2H-SiC (at 6 GPa) was studied in HSE06+D3(BJ), where its calculated band gap equals 3.14 eV. Measurements on SiC (2H, P63mc) at ambient pressure find a band gap of 3.2 eV.
Within GGA-PBEsol, Co2RuSi6 (P-3m1, #164) (ε_biax = -1% in the (11-20) plane) (remark: doubtful) is found to have an energy relative to the unstrained cell of 2.219 meV/atom.
Pt3Br2Cl4 (Immm) was studied in rev-vdW-DF2, where its formation energy equals -0.34 eV per atom.
Al4GdLa (F-43m, #216) was studied in r2SCAN meta-GGA, where its net magnetic moment equals 1.29 μB per atom.
Within TASK, rocksalt CsF (Fm-3m, #225) is found to have a hole mass (harmonic mean over directions) of 2.741 m_e.
VLuO4 (I41/a, #88) (temperature: 300) was studied in Boltzmann equation in PET-MAD, on a structure that the potential relaxed and DFT didn't, where its mean lattice thermal conductivity at 300 K by the Boltzmann equation in a learned potential equals 5.44 W/(m K), its lattice thermal conductivity in its best direction at 300 K by the Boltzmann equation in a learned potential equals 6.06 W/(m K), its lattice thermal conductivity in its worst direction at 300 K by the Boltzmann equation in a learned potential equals 4.20 W/(m K), its ratio of the best direction's lattice thermal conductivity to the worst's at 300 K by the Boltzmann equation in a learned potential equals 1.44, its mean lattice thermal conductivity with one isotope of each element at 300 K by the Boltzmann equation in a learned potential equals 5.44 W/(m K) and its mean width of the phonons, as a share of their frequency, at 300 K by the Boltzmann equation in a learned potential equals 2.1 %. As measured, VLuO4 (zircon type, I41/amd) has a thermal conductivity of 7.96 W/(m K) (along a).
Within r2SCAN+U, Mn5O8 (C2/m, #12) is found to have a formation energy of -1.98 eV per atom.
Within HSE06 hybrid DFT, K2MgSe2O6 (R-3m, #166) is found to have an electronic permittivity of 2.75, a lowest optical vibration at Γ of 65 cm⁻¹ and a highest vibration at Γ, with the longitudinal shift of 862 cm⁻¹.
Within r2SCAN+U, with Eu²⁺ and U = 5 eV, GaEuNaS3 (C2/m, #12) is found to have a position of the lowest empty 4f level by r2SCAN+U of 10.7 eV and a position of the highest filled 4f level by r2SCAN+U of 0.4 eV.
RaSn2As2 (R-3m) was studied in rev-vdW-DF2, where its volume equals 30.8 Å³ per atom.
Al2PbS4 (Cccm, #66) was studied in r2SCAN+rVV10, where its density equals 4.03 g/cm³, its energy above competing phases equals 13 meV/atom and its cohesive energy equals 4.39 eV/atom. As measured, Al2PbS4 (tetragonal) has a density of 4.05 g/cm³ (X-ray density).
Within r2SCAN meta-GGA, URaN2 (R-3m, #166) (remark: the magnetic order is undecided) is found to have a net magnetic moment of 0.08 μB per atom.
Lu3Sr2As3 (I4/mmm, #139) was studied in r2SCAN+rVV10, where its volume equals 30.0 Å³ per atom.
D019 GaTi3 was studied in PBEsol with the coupling to phonons, where its Sommerfeld coefficient γ equals 6.43 mJ/(mol K²).
Within SevenNet-l3i5 (machine-learned potential), Ba2N (R-3m) (+3% biaxial strain in the (0001) plane, other dimensions held) is found to have a lowest optical phonon at the zone centre (negative if imaginary) of 50.53 cm⁻¹.
Within HSE06, with the vacuum from r2SCAN+rVV10, the Al2Cu2SeS3(001) surface (C2, #5) (against: water) is found to have a surface ionisation energy by HSE06 of 6.21 eV and a surface electron affinity by HSE06 of 3.26 eV.
Within AM05, NaCl-type MgSe is found to have a hole mass (harmonic mean over directions) of 0.349 m_e.
Within GGA-PBEsol, MgCdSe2 (R-3m) is found to have a formation energy of -0.84 eV per atom.
Within GGA-PBEsol, wurtzite GaN (P63mc) (-3% uniaxial strain along [0001]) is found to have a volume of 11.2 Å³ per atom. Experiment gives unstrained GaN (P63mc) a volume of 11.52 Å³/atom (diffraction).
Within GGA-PBE, Sc2GaInN4 (P3m1, #156) is found to have a calculated smallest direct gap of 1.341 eV.
Os2GdSi2B (P4/mmm, #123) was studied in GGA-PBE, where its largest atomic moment equals 6.85 μB, its magnetisation equals 0.00 T, its size of the spin polarisation at Fermi level equals 0.0 % and its lead of parallel spins over the best other order equals -8 meV per magnetic atom.
Within r2SCAN meta-GGA, Al2Sc (P63/mmc, #194) is found to have a formation energy of -0.52 eV per atom. Experiment gives Al2Sc (Fd-3m) a formation enthalpy of -141.6 kJ/mol (reaction calorimetry).
Ag3AsS3 (R3c, #161) was studied in r2SCAN+rVV10, where its volume equals 20.9 Å³ per atom. As measured, it has a volume of 20.85 Å³/atom (63 K, diffraction).
Within r2SCAN+U, SrNiO2 (Fd-3m) is found to have a formation energy of -1.96 eV per atom.
Within r2SCAN meta-GGA, Ti4CN3 (P4/mmm, #123) is found to have a density of states within about 0.2 eV of the Fermi level of 0.385 states/eV per atom, a shear modulus (Hill average) of 208.3 GPa, a Young's modulus (Hill average) of 503.7 GPa, an elastic constant C11 of 555.6 GPa, an elastic constant C12 of 179.8 GPa and an elastic constant C13 of 130.9 GPa.
Within HSE06 hybrid DFT, HgLiO (C2/m, #12) is found to have a calculated band gap of 2.12 eV.
the AlLa3SrTe3(310) surface (Pm-3m, #221) was studied in r2SCAN+rVV10, where its surface energy equals 0.80 J/m².
TaWCo6 (P-6m2) was studied in r2SCAN meta-GGA, where its volume equals 11.4 Å³ per atom.
Within GGA-PBEsol, CuPt-ordered InAlP2 (R3m) is found to have a volume of 22.8 Å³ per atom.
AuLuGe (P63mc, #186) (at 8 GPa) was studied in r2SCAN meta-GGA, where its calculated band gap equals 0.00 eV.
Within r2SCAN meta-GGA, TiF2 (Fm-3m, #225) is found to have a volume of 11.3 Å³ per atom. When it is measured, the volume is 11.42 Å³/atom (diffraction).
MnZrSi (P-62m, #189) was studied in r2SCAN meta-GGA, where its density equals 5.92 g/cm³, its energy above competing phases equals 10 meV/atom, its cohesive energy equals 5.29 eV/atom and its states at Fermi level equals 0.40 per eV per atom.